When MgRh4 (I4/m) is calculated with r²SCAN, the elastic constant C16 is -25.4 GPa.
When CsCrAs2O7 (P2_1/c) is calculated with r²SCAN+U, the cesium electric field gradient (Vzz) is -7.79 ×10²¹ V/m², the asymmetry parameter of the electric field gradient at Cs is 0.71, the magnitude of CQ(Cs) is 0.646 MHz, the position of the highest-frequency peak in the cesium NQR spectrum is 0.131 MHz, the chromium electric field gradient (Vzz) is -0.70 ×10²¹ V/m² and the asymmetry parameter of the electric field gradient at Cr is 0.57.
Experiment gives Na2O (Fm-3m) a bulk modulus of 55.6 GPa (synchrotron powder X-ray diffraction in a diamond anvil cell). We ran r²SCAN on Na2O (Fm-3m) and found that its bulk modulus K is 53 GPa.
When the XPS O 1s signal of Sr3W2O9 (C2/c) (reference: IrO2, in space group 136) is calculated with r²SCAN, the EB referred to the valence-band maximum (VBM) is 527.99 eV, the XPS chemical shift is -2.01 eV, the initial-state contribution to the core-level shift is -3.37 eV and the final-state relaxation component of ΔBE is 1.37 eV.
We ran r²SCAN with HSE06 band edges on F substituting for Se in YAgSe2 (P2_12_12_1) (site 4a at 0.23 0.99 0.53) and found that its ZPL (e⁻ capture at q = 0) is 1.18 eV, its Franck–Condon relaxation energy on electron trapping by the 0 charge state is 0.42 eV, its average phonon energy ⟨ħω⟩ for electron trapping at a defect of charge 0 is 18 meV, its lower bound on the HR factor for electron capture at charge 0 is 23.2, its classical barrier for nonradiative electron capture in the 0 charge state is 0.34 eV and its Eem (radiative e⁻ capture, initial charge 0) is 0.76 eV.
When a neutral vacant Cu site (site 1 of 4) in Au2Cu4Sn3Bi3 (P3m1) (36-atom cell, from the pure elements) is calculated with PET-OMAD-S (machine-learned potential), the ΔEf is 0.18 eV.
We ran BEEF-vdW on ZrTaAl4 (F-43m) and found that its formation energy from the elements is -0.37 eV atom⁻¹.
We ran r²SCAN+rVV10 on BSb (F-43m) and found that its cell length a is 5.235 Å.